SnGe3S8 (space group C2/m); rVV10; average volume per atom 21.2 Å3/atom
Y3AuN (space group Cmcm); r2SCAN meta-GGA; average volume per atom 21.5 Å3/atom
ZnCo2Ge2 (space group Pmmn, orthorhombic); r2SCAN meta-GGA; average volume per atom 13.3 Å3/atom
Pt2NiP6 (space group Pnnm, orthorhombic); r2SCAN meta-GGA; average volume per atom 15.3 Å3/atom
LaFCl2 (space group R3m), +1% uniaxial strain along [1-100]; rev-vdW-DF2; average volume per atom 24.0 Å3/atom
CdCs2Cl2Br2 (space group I4/mmm, tetragonal); PBE0; average volume per atom 36.6 Å3/atom
Bi15Po2O16Cl15 (space group P4mm); HSE06+D3; average volume per atom 18.4 Å3/atom
Rb2CsBP2 (space group C2/c, monoclinic); r²SCAN+rVV10; average volume per atom 33.2 Å3/atom
C12H6Cl4 (space group C2/c); r²SCAN+rVV10; average volume per atom 12.6 Å3/atom; vs experimental value: volume 13.50 Å³/atom (296 K, diffraction)
SnZn26Te27 (space group P3m1, trigonal); r²SCAN+rVV10; average volume per atom 28.7 Å3/atom
Al2Pt2LaAg (space group P-3m1, trigonal); N12; average volume per atom 18.9 Å3/atom
Zr2HfC3 (space group Immm, orthorhombic); r2SCAN meta-GGA; average volume per atom 12.9 Å3/atom